zincblende strontium oxide was studied in r2SCAN+SOC, where its volume equals 21.8 Å³ per atom. In the lab, SrO (Fm-3m) shows a volume of 17.18 Å³/atom (diffraction).
Within DFT-r2SCAN, Au4InTi [Pmmm, #47] is found to have a volume of 17.9 Å³ per atom.
Ba2Co3O8 [I-42m, #121] was studied in DFT-HSE06, where its volume equals 17.7 Å³ per atom.
Pd4SnY [C2/m, #12] was studied in DFT-r2SCAN, where its volume equals 17.7 Å³ per atom.
Within rVV10, Al3GaS4I4 [Cm] is found to have a volume of 29.6 Å³ per atom.
Within r2SCAN+rVV10, BiScS2 [P3m1] is found to have a volume of 23.7 Å³ per atom.
Cd3MgSe3Te [Amm2, #38] was studied in DFT-HSE06, where its volume equals 29.8 Å³ per atom.
AlSbTeZn [Pmc2_1, #26] was studied in DFT-r2SCAN, where its volume equals 29.0 Å³ per atom.
Cd3MgS3Se2Zn [Cm, #8] was studied in DFT-PBEsol, where its volume equals 24.4 Å³ per atom.
Ba2Co2O5 [P2_1, #4] was studied in r2SCANh, where its volume equals 15.2 Å³ per atom.
Within PBE0-1/3+SOC, Cd2Hg2STe3 [P3m1, #156] (+0.5% equibiaxial strain in (0001)) is found to have a volume of 32.5 Å³ per atom.
Within DFT-r2SCAN, TmIrGe [Pnma] is found to have a volume of 18.0 Å³ per atom.
Ba2CrH7 [C2/c, #15] was studied in DFT-r2SCAN, where its volume equals 14.5 Å³ per atom.
CsHfI3 [P6_3/mmc, #194] was studied in DFT-r2SCAN, where its volume equals 40.1 Å³ per atom.
Within DFT-PBEsol, B2BaGa2O7 [Cmcm, #63] (-1.5% equibiaxial strain in (001)) is found to have a volume of 12.1 Å³ per atom. In experiments on unstrained B2BaGa2O7 (Cmcm), the volume is 12.36 Å³/atom (diffraction).
Within DFT-r2SCAN, Ag2Al7La3 [R-3m, #166] is found to have a volume of 21.1 Å³ per atom.
Cd3MgS4 [P-43m, #215] was studied in DFT-PBEsol, where its volume equals 24.1 Å³ per atom.
Within DFT-r2SCAN, gadolinium tungstate (Gd2W3O12) [C2/c, #15] is found to have a volume of 13.9 Å³ per atom.
O12Ta2V3 [Pbcn, #60] was studied in DFT-r2SCAN, where its volume equals 16.2 Å³ per atom.
Within r2SCAN+rVV10, Ga2MgSe3Te [P1, #1] is found to have a volume of 26.8 Å³ per atom.
Within DFT-r2SCAN, CdHg2Mg2Te5 [C2, #5] is found to have a volume of 34.7 Å³ per atom.
Within DFT-r2SCAN, Ag4ScY [C2/m, #12] is found to have a volume of 19.9 Å³ per atom.
Within DFT-r2SCAN, Cu3F9Rh [Cc, #9] is found to have a volume of 12.6 Å³ per atom.
HfPd8 [I4/mmm, #139] (uniaxial strain ε = +2% along [001]) was studied in DFT-PBEsol, where its volume equals 15.0 Å³ per atom.